Formula & Symmetry & System & Functional & Result & experimental value \\
\hline
PtNaRbAs$_{2}$ & Cmme, #67 & - & HSE06 & computed VBM–CBM gap 1.7 eV & - \\
Pt$_{3}$FeV$_{2}$ & P2/c, #13 & - & r2SCAN & D$_{calc}$ 14.53 g/cm^3; cohesive energy 5.73 eV/atom; electronic density of states at the Fermi level N(E$_{F}$) 0.596 per eV per atom & - \\
NbKO$_{2}$ & P6$_{3}$/mmc, #194 & - & HSE06 & computed VBM–CBM gap 1.8 eV & - \\
cubic ZnIn2S4 & Fd-3m & - & r2SCAN+rVV10 & mean atomic volume 21 Å3/atom & volume 21.21 Å³/atom (diffraction) \\
ordered Sn$_{0.875}$Ge$_{0.125}$ & P$\bar{4}$3m, #215 & (110) biaxial strain, ε = +1.5% & GFN1-xTB (tight binding) & E(ε) − E(0) 4.458 meV per atom; average in-plane stress (σ$_{xx}$ + σ$_{yy}$)/2 (tensile > 0) 1.355 GPa & - \\
HfScN$_{2}$ & I4$_{1}$/amd, #141 & - & r2SCAN & D$_{calc}$ 9.13 g/cm^3; energy relative to competing phases -7 meV per atom; cohesive energy 7.11 eV/atom; electronic density of states at the Fermi level N(E$_{F}$) 0.22 per eV per atom & - \\
ordered Ta$_{0.4}$Nb$_{0.6}$ & R$\bar{3}$m, #166 & - & PBEsol & basal-plane ρλ 5.266 10⁻¹⁶ Ω m²; ρλ along the c-axis 5.610 10⁻¹⁶ Ω m²; polycrystalline Poisson's ratio ν (Hill average) 0.375; speed of sound (longitudinal, polycrystalline) 4.656 km s⁻¹; transverse acoustic velocity v$_{T}$ in polycrystalline form 2.081 km s⁻¹; Debye temperature derived from elastic moduli 268.8 K & Ta0.4Nb0.6 (alloy, Im-3m): Debye temperature 260 K \\
AuBaH & P$\bar{6}$m2, #187 & - & r2SCAN+rVV10 & enthalpy of formation -0.5 eV/atom & - \\